First-principles data

Fe2Co2Al7 (R-3m) by r²SCAN → atomic volume 14.9 Å3/atom
indium (Fmmm) by r²SCAN → atomic volume 26.7 Å3/atom; vs experimental value: In (I4/mmm): volume = 25.49 Å³/atom (diffraction)
NaPPtS4 (I4/mcm) by GGA-PBEsol → atomic volume 23.1 Å3/atom
Ca3Be2Cu2As4 (P-3m1) by HSE → atomic volume 19.2 Å3/atom
CsMgPuS3 (cesium magnesium plutonium sulfide) (Cmcm) by r2SCAN+rVV10 → atomic volume 29.0 Å3/atom
Lu4HfMo3O14 (lutetium hafnium molybdenum oxide) (R-3) by r2SCAN+U → atomic volume 12.2 Å3/atom
CsGaF4 (cesium gallium fluoride) (P4/mmm) by r²SCAN → atomic volume 16.3 Å3/atom
C12H12ClCuN4O4S4 (P-1) by r2SCAN+rVV10 → atomic volume 11.7 Å3/atom
nickel tungstate (P2/c) by optB88-vdW → atomic volume 10.7 Å3/atom; vs experimental value: volume = 10.65 Å³/atom (diffraction)
SrPbHf2O6 (strontium lead hafnium oxide) (Imm2) by r²SCAN → atomic volume 13.8 Å3/atom
TiAl3 (P4/mmm) by BEEF-vdW → atomic volume 16.3 Å3/atom
Ca2Pt3Ga5 intermetallic (Ibam) by r²SCAN → atomic volume 18.6 Å3/atom
MgLi5 intermetallic (P-62m) by GGA-PBEsol → atomic volume 20.1 Å3/atom
Al4As3Ga2N3 (Cm), uniaxial strain ∥ [100]: +0.8% by PET-MAD-S 1.6 (machine-learned potential) → atomic volume 16.1 Å3/atom
ferric arsenate (Imma) by r2SCAN+U → atomic volume 13.3 Å3/atom; vs experimental value: volume = 13.14 Å³/atom (293 K, diffraction)
Au3TaSe2Te2 (Cmm2) by r²SCAN → atomic volume 29.5 Å3/atom
Y4Rh2Cu intermetallic (R-3m) by r²SCAN → atomic volume 22.8 Å3/atom
Cl3ITa (Immm) by r2SCAN+rVV10 → atomic volume 28.0 Å3/atom
copper(II) phosphate (P2_1/c) by r2SCAN+U → atomic volume 10.5 Å3/atom; vs experimental value: Cu3(PO4)2 (P-1): volume = 10.82 Å³/atom (diffraction)
GeNb2Te4 (P2_1/c) by r2SCAN+rVV10 → atomic volume 26.6 Å3/atom
Cm2OS2 (P2_1/c) by r²SCAN → atomic volume 20.8 Å3/atom
BaAg2Ga3 (P6/mmm) by r²SCAN → atomic volume 21.4 Å3/atom
Ba2CdH6 (barium cadmium hydride) (I4/mmm) by LDA → atomic volume 13.6 Å3/atom
CaHfLi2Se5Sr (Cm) by MACE-MPA-0+D3(BJ) (machine-learned potential) → atomic volume 22.6 Å3/atom